Formula & Symmetry & System & Functional & Remark & Result & measured \\
\hline
SrThV$_2$O$_8$ (strontium thorium vanadium oxide) & I$\bar{4}$, #82 & - & r2SCAN+U & - & volume 13 Å³/atom & - \\
NaUO$_2$(BO$_3$) & Pbcm, #57 & - & DFT (r2SCAN) & - & mean electron mass 25.00 m_e & - \\
intermetallic ScAuPb$_5$ & P4/mmm, #123 & - & DFT (r2SCAN) & - & volume 28 Å³/atom & - \\
AlAsO4 & P-421m & - & DFT (r2SCAN) & - & density 5.13 g/cm³; energy above competing phases 21 meV/atom; cohesive energy 5.12 eV/atom & AlAsO4 (trigonal, P3121): density 3.25 g/cm³ (298 K) \\
LaNbO$_4$ (lanthanum niobium oxide) & I4$_1$/a, #88 & native lanthanum interstitial, defect formation energy minimized over growth conditions & r2SCAN with HSE06 band edges & - & formation energy with Fermi level at valence band top (charge +3) -5.50 eV; formation energy with Fermi level at valence band top (charge +2) -2.00 eV & - \\
Rb$_3$KCu$_2$P$_2$ (rubidium potassium copper phosphide) & Pm, #6 & - & hybrid DFT (HSE06) & - & calculated band gap 1.9 eV & - \\
intermetallic Y$_2$Ru$_3$ & Cmce, #64 & - & DFT (r2SCAN) & - & electrons per atom (filled shells, Y 4d) 1.9; band centre from the Fermi level (filled shells, Y 4d) -2.20 eV; electrons per atom (filled shells, Ru 4d) 7.3; band centre from the Fermi level (filled shells, Ru 4d) -2.58 eV & - \\
Fe$_3$Si (iron silicide) & Fm$\bar{3}$m, #225 & - & DFT (r2SCAN) & - & nearest neighbours (Fe–Fe) 2.43 Å; nearest neighbours (Fe–Si) 2.43 Å & - \\
NbV$_3$Ga$_2$C$_2$ (niobium vanadium gallium carbide) & P3m1, #156 & - & DFT (r2SCAN) & - & resistivity times mean free path along worst axis 24.3 ×10⁻¹⁶ Ω m² & - \\
Fd-3m Ge(111) on Fm-3m HfO2(111) & - & - & r2SCAN+rVV10 & - & work of separation 0.93 J/m²; shortest distance across 1.87 Å; interface dipole 0.02 eV & - \\
intermetallic La$_3$Mg$_4$Ga$_4$ & Immm, #71 & - & DFT (r2SCAN) & - & colour CIELAB (L*) 82; colour CIELAB (a*) 0.00; colour CIELAB (b*) -3; colour CIELAB (C*) 3 & - \\
HgCd$_4$SeTe$_4$ & R3m, #160 & +0.75% equibiaxial strain in (0001) & DFT (LDA) & - & volume 33 Å³/atom & - \\
AgZnAs & P63mc & - & PET-OMat-S (machine-learned potential) & doubtful: the cell is unstable against strain in DFT & elastic constant C11 76.23 GPa; elastic constant C12 108.0 GPa; elastic constant C13 28.59 GPa; elastic constant C33 59.72 GPa; elastic constant C44 15.98 GPa & - \\
rock-salt HgSe & Fm$\bar{3}$m, #225 & - & DFT-PBEsol & - & volume 23 Å³/atom & HgSe (F-43m): volume 28.15 Å³/atom (diffraction) \\
Li14Pt5B10C10 & R-3m & - & r2SCAN+D4 & - & volume 9 Å³/atom & - \\
LaCo6Si6 & P6/mmm & - & DFT (r2SCAN) & - & resistivity times mean free path along worst axis 57.7 ×10⁻¹⁶ Ω m² & - \\